| Compound | Space group | Case | Method | Remark | Result | observed |
|---|---|---|---|---|---|---|
| Sn3O4 | P21/c | Br substituting for O (site 1 of 2), 1 in 16 | HSE06+D3(BJ) | - | calculated largest gap near EF 1.634 eV; calculated electronic gap between occupied and empty levels 0.000 eV | Sn3O4 (P21/c): band gap 2.46 eV (powder, nanostructure, UV-vis diffuse reflectance) |
| Ag2Sn3Se8 | C2/m | neutral Ag vacancy, 26-atom cell | DFT (r2SCAN) | - | calculated largest gap near EF 0.279 eV; calculated electronic gap between occupied and empty levels 0.000 eV | - |
| orthorhombic CuGeO3 | Pmma | Ru substituting for Ge, 12.5% Ru | hybrid DFT (HSE06) | not the ground state | calculated largest gap near EF 2.201 eV; calculated electronic gap between occupied and empty levels 2.201 eV; total magnetization of the cell 7.999 μB; largest on-site spin moment 0.755 μB | undoped CuGeO3 (orthorhombic chain germanate, Pmma): band gap 3.5 eV (optical absorption) |
| open-framework Si (Si24) | - | substitutional Pb (site 3 of 3), 1 of 60 replaced | hybrid DFT (HSE06) | - | calculated largest gap near EF 1.099 eV; calculated electronic gap between occupied and empty levels 1.099 eV | undoped Si (Cmcm): band gap 1.29 eV (powder, optical absorption edge) |
| LaBiTe | P4/nmm | - | M06-2X | doubtful | calculated largest gap near EF 2.356 eV; calculated electronic gap between occupied and empty levels 2.356 eV | - |
| O₄TiZn₂ | Imma | Ga replacing Zn (4-fold site), 1 of 8 replaced | hybrid DFT (HSE06) | - | calculated largest gap near EF 2.030 eV; calculated electronic gap between occupied and empty levels 0.000 eV; largest on-site spin moment 0.229 μB | undoped O4TiZn2 (cubic inverse spinel, Fd-3m): optical gap 3.56 eV (direct Tauc plot, phase assigned within multiphase powder, diffuse reflectance Tauc plot) |
| S₂Sn | Fd3̄m | Mo replacing Sn, 1 of 16 replaced | vdW-DF-cx | doubtful | calculated largest gap near EF 0.302 eV | undoped S2Sn (P-3m1): band gap 2.14 eV (300 K, optical absorption) |
| P₂Se₆TlY | P2₁ | - | B3LYP | - | calculated largest gap near EF 2.667 eV; calculated electronic gap between occupied and empty levels 2.667 eV | - |
| CoI₃ | C2/m | - | rVV10 | - | calculated largest gap near EF 0.482 eV; calculated electronic gap between occupied and empty levels 0.482 eV | - |
| ordered Mg₁.₅Zn₀.₅SnO₃ | Pm | N replacing O (next to 1 Mg and 3 Sn), 1 of 24 replaced | HSE06+D3(BJ) | - | calculated largest gap near EF 1.590 eV; calculated electronic gap between occupied and empty levels 0.752 eV; total magnetization of the cell 1 μB; largest on-site spin moment 0.427 μB | - |
| GaPSe₄ | P4̄2c | As replacing Se, 1 of 32 replaced | HSE06+D3 | - | calculated largest gap near EF 1.151 eV; calculated electronic gap between occupied and empty levels 0.959 eV; total magnetization of the cell 1 μB; largest on-site spin moment 0.169 μB | - |
| Cl₈FRe₃ | C2/m | dopant pair: middle | hybrid DFT (HSE06) | doubtful: the cell may not be fully relaxed | calculated largest gap near EF 1.335 eV; calculated electronic gap between occupied and empty levels 1.335 eV | - |
| GaInN₃Sc | C2/m | Sn replacing Ga (site 1 of 2), 1 of 4 replaced | hybrid DFT (HSE06) | - | calculated largest gap near EF 2.326 eV; calculated electronic gap between occupied and empty levels 0.000 eV | - |
| AgBC₄N₄ | P4̄3m | Cl replacing C, 1 of 12 replaced | DFT-PBEsol | - | calculated largest gap near EF 1.015 eV; calculated electronic gap between occupied and empty levels 1.015 eV | - |
| La₃O₉ScY₂ | Cm | Ti replacing Y (site 2 of 2), 1 of 4 replaced | B3LYP | - | calculated largest gap near EF 2.863 eV; total magnetization of the cell 1 μB; largest on-site spin moment 0.662 μB | - |
| Ag₂Cd₄ClS₇Tl₂ | P1 | dopant pair: middle | DFT-PBEsol | doubtful | calculated largest gap near EF 0.516 eV | - |
| Al₂Ru | I4/mmm | - | revPBE0 | doubtful | calculated largest gap near EF 1.189 eV; calculated electronic gap between occupied and empty levels 1.189 eV | Al2Ru (Fddd): band gap 0.3 eV (polycrystal, 95% dense, Arrhenius fit of resistivity above 500 K) |
| PRb₆Te₅Zn₃ | P1̄ | closely spaced dopants | DFT (r2SCAN) | - | calculated largest gap near EF 1.429 eV; calculated electronic gap between occupied and empty levels 1.429 eV | - |
| CaHK₃O₈P₂ | C2/m | As replacing P, 1 of 8 replaced | DFT (r2SCAN) | - | calculated largest gap near EF 5.510 eV; calculated electronic gap between occupied and empty levels 5.510 eV | - |
| ordered Sn₀.₅Ge₀.₅S₀.₂₅Se₁.₇₅ | Pm | neutral Se-on-Sn antisite (next to 1 S and 5 Se), calculated in a cell of 24 atoms | HSE06+D3(BJ) | - | calculated largest gap near EF 0.788 eV; calculated electronic gap between occupied and empty levels 0.788 eV | - |
| Pd2OCl2 | I41/amd | - | B3PW91 | - | calculated largest gap near EF 2.723 eV; calculated electronic gap between occupied and empty levels 2.723 eV | - |
| ordered In₀.₅Al₀.₅P₀.₂₅Sb₀.₇₅ | Pm | - | hybrid DFT (HSE06) | - | calculated largest gap near EF 0.310 eV; calculated electronic gap between occupied and empty levels 0.310 eV | - |
| AgAlO2 | P63/mmc | - | r2SCAN+rVV10 | - | calculated largest gap near EF 1.911 eV; calculated electronic gap between occupied and empty levels 1.911 eV | AgAlO2 (Pna21): band gap 2.83 eV |
| Al₂Ca₂Se₅ | P3̄m1 | - | HSE06+D3(BJ) | - | calculated largest gap near EF 1.729 eV; calculated electronic gap between occupied and empty levels 1.729 eV | - |